crystal & space group & method & result & experiment \\
\hline
orthorhombic NbCu$_3$Se$_2$S$_2$ & Cmm2, No. 35 & DFT (r2SCAN) & dE_g/dP -11.3 meV/GPa; calculated volume deformation potential of the band gap a$_V$ 0.46 eV; calculated a$_V$ (lowest direct gap) 0.82 eV; bulk modulus B 41.1 GPa & - \\
Zr3N4 & Pnma & DFT (r2SCAN) & dE_g/dP 2.1 meV/GPa; calculated volume deformation potential of the band gap a$_V$ -0.41 eV; calculated a$_V$ (lowest direct gap) -0.85 eV; bulk modulus B 197 GPa & Zr3N4 (cubic (c-Zr3N4), I-43d): bulk modulus = 219 GPa \\
monoclinic TiInCoSe$_3$ & P2$_1$/m, No. 11 & DFT (r2SCAN) & dE_g/dP -12.8 meV/GPa; calculated volume deformation potential of the band gap a$_V$ 0.33 eV; calculated a$_V$ (lowest direct gap) 0.83 eV; volume scaling exponent of the magnetic moment 0.42; bulk modulus B 25.5 GPa & - \\
orthorhombic AgTlTeO$_3$ & Iba2, No. 45 & r2SCAN+rVV10 & dE_g/dP -49.5 meV/GPa; calculated volume deformation potential of the band gap a$_V$ 1.58 eV; calculated a$_V$ (lowest direct gap) 1.51 eV; bulk modulus B 32.0 GPa & - \\
triclinic Cs₂ZnP₂Se₆ & P1̄ & r2SCAN+rVV10 & dE_g/dP -47.7 meV/GPa; calculated volume deformation potential of the band gap a$_V$ 0.82 eV; calculated a$_V$ (lowest direct gap) 0.95 eV; bulk modulus B 17.2 GPa & - \\
rhombohedral VTlCs$_2$F$_6$ & R$\bar{3}$m, No. 166 & r2SCAN+U & dE_g/dP -8.0 meV/GPa; calculated volume deformation potential of the band gap a$_V$ 0.32 eV; calculated a$_V$ (lowest direct gap) 0.27 eV; volume scaling exponent of the magnetic moment 0.01; bulk modulus B 40.8 GPa & - \\
rhombohedral WScF$_6$ & R$\bar{3}$, No. 148 & r2SCAN+U & dE_g/dP 20.7 meV/GPa; calculated volume deformation potential of the band gap a$_V$ -0.17 eV; calculated a$_V$ (lowest direct gap) 0.12 eV; volume scaling exponent of the magnetic moment -0.01; bulk modulus B 8.3 GPa & - \\
monoclinic BiAg$_2$CsS$_3$ & P2$_1$/c, No. 14 & r2SCAN+rVV10 & dE_g/dP 24.5 meV/GPa; calculated volume deformation potential of the band gap a$_V$ -0.81 eV; calculated a$_V$ (lowest direct gap) -0.37 eV; bulk modulus B 32.8 GPa & - \\
orthorhombic ordered Sn$_{0.5}$Ge$_{0.5}$O$_2$ & Cmmm, No. 65 & DFT (r2SCAN) & dE_g/dP 52.3 meV/GPa; calculated volume deformation potential of the band gap a$_V$ -11.8 eV; calculated a$_V$ (lowest direct gap) -11.8 eV; bulk modulus B 226 GPa & - \\
monoclinic GaLaBaO$_4$ & P2$_1$/m, No. 11 & DFT (r2SCAN) & dE_g/dP 62.5 meV/GPa; calculated volume deformation potential of the band gap a$_V$ -3.53 eV; calculated a$_V$ (lowest direct gap) -3.53 eV; bulk modulus B 56.4 GPa & - \\
triclinic Al$_2$CaSi$_2$O$_8$ & P$\bar{1}$, No. 2 & DFT (r2SCAN) & dE_g/dP 51.8 meV/GPa; calculated volume deformation potential of the band gap a$_V$ -4.49 eV; bulk modulus B 86.7 GPa & Al2CaSi2O8 (anorthite, P-1): bulk modulus = 84.2 GPa (298 K, adiabatic, Voigt-Reuss-Hill average) \\
orthorhombic Al$_2$SrTe$_2$Se$_2$ & Cccm, No. 66 & r2SCAN+rVV10 & dE_g/dP -9.8 meV/GPa; calculated volume deformation potential of the band gap a$_V$ 0.29 eV; calculated a$_V$ (lowest direct gap) -0.16 eV; bulk modulus B 29.5 GPa & - \\
weberite-type GaNiAg$_2$F$_7$ & - & r2SCAN+U & dE_g/dP -23.3 meV/GPa; calculated volume deformation potential of the band gap a$_V$ 2.01 eV; calculated a$_V$ (lowest direct gap) 1.89 eV; volume scaling exponent of the magnetic moment -0.01; bulk modulus B 86.3 GPa & - \\
NaH & Pm-3m & DFT (r2SCAN) & dE_g/dP 4.2 meV/GPa; calculated volume deformation potential of the band gap a$_V$ -0.11 eV; calculated a$_V$ (lowest direct gap) -3.03 eV; bulk modulus B 25.3 GPa & NaH (NaCl, Fm-3m): bulk modulus = 19 GPa \\
δ-ZnAu$_2$C$_4$N$_4$ & C2/c, No. 15 & DFT (r2SCAN) & dE_g/dP -613 meV/GPa; calculated volume deformation potential of the band gap a$_V$ 3.59 eV; calculated a$_V$ (lowest direct gap) 3.59 eV; bulk modulus B 5.9 GPa & ZnAu2C4N4 (P6422): bulk modulus = 16.7 GPa (give or take 1.6, at 298 K) \\
rhombohedral ordered Mg$_{0.75}$Zn$_{0.25}$O & R$\bar{3}$m, No. 166 & DFT (r2SCAN) & dE_g/dP 42.7 meV/GPa; calculated volume deformation potential of the band gap a$_V$ -7.38 eV; calculated a$_V$ (lowest direct gap) -7.37 eV; bulk modulus B 173 GPa & - \\
Ba4FeRh2O9 & P321 & r2SCAN+U & dE_g/dP 1.7 meV/GPa; calculated volume deformation potential of the band gap a$_V$ -0.19 eV; calculated a$_V$ (lowest direct gap) -0.17 eV; volume scaling exponent of the magnetic moment 0.02; bulk modulus B 111 GPa & - \\
monoclinic TiZr$_3$Pb$_4$O$_{12}$ & Pm, No. 6 & DFT (r2SCAN) & dE_g/dP -4.6 meV/GPa; calculated volume deformation potential of the band gap a$_V$ 0.57 eV; bulk modulus B 123 GPa & - \\
monoclinic Ti$_3$O$_5$ & C2/m, No. 12 & r2SCAN+U & dE_g/dP -20.5 meV/GPa; calculated volume deformation potential of the band gap a$_V$ 2.95 eV; calculated a$_V$ (lowest direct gap) 2.95 eV; volume scaling exponent of the magnetic moment 1.59; bulk modulus B 144 GPa & - \\
monoclinic NbAg$_3$O$_4$ & C2/c, No. 15 & DFT (r2SCAN) & dE_g/dP -54.3 meV/GPa; calculated volume deformation potential of the band gap a$_V$ 2.69 eV; calculated a$_V$ (lowest direct gap) 1.47 eV; bulk modulus B 49.5 GPa & - \\
rhombohedral C$_{21}$H$_{30}$AuF$_6$Sb & R3, No. 146 & r2SCAN+rVV10 & dE_g/dP -105 meV/GPa; calculated volume deformation potential of the band gap a$_V$ 1.49 eV; calculated a$_V$ (lowest direct gap) 1.45 eV; bulk modulus B 14.2 GPa & - \\
orthorhombic Y$_7$LaO$_{12}$ & I2$_1$2$_1$2$_1$, No. 24 & DFT (r2SCAN) & dE_g/dP 18.0 meV/GPa; calculated volume deformation potential of the band gap a$_V$ -2.59 eV; calculated a$_V$ (lowest direct gap) -3.49 eV; bulk modulus B 144 GPa & - \\
orthorhombic WFeO$_3$F$_2$ & Cmcm, No. 63 & r2SCAN+U & dE_g/dP -33.7 meV/GPa; calculated volume deformation potential of the band gap a$_V$ 3.29 eV; calculated a$_V$ (lowest direct gap) 3.29 eV; volume scaling exponent of the magnetic moment 0.04; bulk modulus B 97.6 GPa & - \\
monoclinic SnGe$_2$As$_3$ & C2/m, No. 12 & r2SCAN+rVV10 & dE_g/dP -217 meV/GPa; calculated volume deformation potential of the band gap a$_V$ 5.04 eV; bulk modulus B 23.2 GPa & - \\